r²SCAN predicts that HfNb3GaC3 (P3m1) has an atomic volume of 13.2 Å3/atom.

r²SCAN+rVV10 gives HgZn(CN)2I (Cm) an atomic volume of 28.2 Å3/atom.

r²SCAN predicts that KAlWO5 (P21/m) has an atomic volume of 13.8 Å3/atom.

r²SCAN gives MgNi4O5 (I4/m) an atomic volume of 9.1 Å3/atom.

r²SCAN gives Ba2Si2HF (Amm2) an atomic volume of 23.9 Å3/atom.

r²SCAN gives LiScSiO4 (Pnma) an atomic volume of 10.7 Å3/atom. Experiment gives it a volume of 10.70 Å³/atom (diffraction).

MACE-MPA-0 (machine-learned potential) predicts that AgAuSn2 (P-3m1) has an atomic volume of 24.1 Å3/atom.

r²SCAN+U predicts that LiMnO2 (P21/c) has an atomic volume of 9.2 Å3/atom. As measured, LiMnO2 (Pmmn) has a volume of 9.23 Å³/atom (diffraction).